Simulation summary

According to HSE06+D3(BJ), C16H14IN3S2 [P1] has a calculated minimum direct energy gap of 3.796 eV. At the HSE level, Rb3AsS4 [I-43m] shows a calculated minimum direct energy gap of 3.470 eV and a harmonic average of the effective mass of holes over crystal directions of 1.897 m0. At the GGA-PBEsol level, Li2MgSiTe4 [I-4] (on the lattice of Li2MgGeTe4) shows a calculated minimum direct energy gap of 1.795 eV. According to GGA-PBEsol, ordered In0.625Al0.375P0.125Sb0.875 [Pmm2] (remark: doubtful: the gap is so narrow that the bands may be crossed or inverted) has a calculated minimum direct energy gap of 0.028 eV. According to HSEsol, a nanosheet of GeAs2 [Pbam] (1 layer) has a calculated minimum direct energy gap of 1.782 eV. When bulk GeAs2 (orthorhombic GeAs2 type, Pbam) is measured, the band gap is 1.06 eV. At the TASK level, NaBaLaBr6 [P3] (-0.5% biaxial strain in the (0001) plane) shows a calculated minimum direct energy gap of 4.093 eV. At the r2SCAN+D3(BJ) level, RbK2ScCl6 [R-3] (+0.5% uniaxial strain along [11-20]) shows a calculated minimum direct energy gap of 4.719 eV. According to HSE, ordered LaAlTe0.5Se1.5 [Pm] (on the lattice of La2Ga2TeSe3) has a calculated minimum direct energy gap of 1.138 eV. According to HSE06@PBE, ordered In0.5Al0.5N [P3m1] (+1.5% uniaxial strain along [0001]) has a calculated minimum direct energy gap of 1.914 eV. In experiments on In0.5Al0.5N (alloy, wurtzite, P63mc), the optical gap is 2.56 eV (film, sputtered on sapphire, degenerate n-type 10^20-10^21 cm-3, Burstein-Moss shifted). According to GGA-PBEsol, Tl2HfSe3 [P21/m] has a calculated minimum direct energy gap of 0.381 eV. According to r²SCAN, CdSiN2 [I-42d] (at 5 GPa) has a calculated minimum direct energy gap of 2.858 eV. According to vdW-DF-cx, TiO2 [R3m] has a calculated minimum direct energy gap of 1.220 eV. Experiment gives TiO2 (anatase, I41/amd) a smallest direct gap of 3.5 eV. At the HSE level, ZnO [I4/m] shows a calculated minimum direct energy gap of 2.781 eV. Experiment gives ZnO (P63mc) a band gap of 3.34 eV. At the HSE level, n = 2 Ruddlesden–Popper Sr3Ti2O7 (-0.8% biaxial strain in the (001) plane) shows a calculated minimum direct energy gap of 3.745 eV. According to HSE, ordered Cd0.25Hg0.25Zn0.5Se [P-42m] (+3% shear strain between [110] and [001]) has a calculated minimum direct energy gap of 1.265 eV, a strain energy of 2.207 meV atom⁻¹ and a shear component of the stress tensor of 0.906 GPa. According to HSE, SnTaNbO6 [Cm] (-1% biaxial strain in the (001) plane) has a calculated minimum direct energy gap of 3.971 eV, a strain energy of 1.506 meV atom⁻¹ and a mean in-plane stress σ∥ (positive = tensile) of -1.644 GPa. At the PBEsol+D3(BJ) level, ordered Mg0.25Cd0.25Hg0.5S [Pmm2] (on the lattice of MgCdHg2Se4) shows a calculated minimum direct energy gap of 0.309 eV. According to HSE, the (1 0 0) facet of KAg2SbSe4 [I-42m] (7.0 Å film) (remark: doubtful: the cells may differ in a second way, such as a distortion that only some of them made, so their differences needn't come from the stated change) has a calculated minimum direct energy gap of 1.927 eV. At the HSE level, the (010) surface of GaAl4P4As [Imm2] (9.7 Å film) shows a calculated minimum direct energy gap of 2.151 eV. At the B3PW91 level, CuCd2AlS4 [I-4] (on the lattice of CuHg2AlS4) shows a calculated minimum direct energy gap of 2.454 eV. At the PBE0@PBE level, In6WO12 [R-3] (+5.4% shear strain between [1-100] and [0001]) shows a calculated minimum direct energy gap of 4.344 eV. According to HSE, Zn2OS [I-42d] (-1.2% biaxial strain in the (100) plane) has a calculated minimum direct energy gap of 2.569 eV. At the CAM-B3LYP+SOC level, LaBiAl2O6 [R3] shows a calculated minimum direct energy gap of 6.965 eV. According to HISS, SbGa3N3As [Cm] has a calculated minimum direct energy gap of 1.232 eV. At the MS0 level, MgLi2SiS2Se2 [C2] shows a calculated minimum direct energy gap of 3.709 eV. According to PBEsol+D3(BJ), F [C2/m] has a calculated minimum direct energy gap of 2.041 eV. At the GGA-PBEsol level, CsRb2KS2 [P-4m2] (+3.6% uniaxial strain along [100]) shows a calculated minimum direct energy gap of 2.026 eV. According to HSE, BaTa2O6 [P-31m] (+1.5% biaxial strain in the (11-20) plane) has a calculated minimum direct energy gap of 6.059 eV. When unstrained BaTa2O6 (tetragonal, P4/mbm) is measured, the band gap is 3.8 eV. According to HSE, CdPb4S5 [I4/mmm] (-2% uniaxial strain along [100]) has a calculated minimum direct energy gap of 1.267 eV, a strain energy of 2.201 meV atom⁻¹ and an applied uniaxial stress (σ > 0 for tension) of -1.302 GPa. According to LMBJ, Hg6S5Se [C222] has a calculated minimum direct energy gap of 0.575 eV. According to r²SCAN, NaBiHf2O6 [Imm2] (+2% uniaxial strain along [001]) has a calculated minimum direct energy gap of 3.956 eV. According to QSGW, Te [P3121] (+1% uniaxial strain along [0001], other dimensions held) has a calculated minimum direct energy gap of 1.158 eV. When unstrained Te (P3121) is measured, the band gap is 0.33 eV.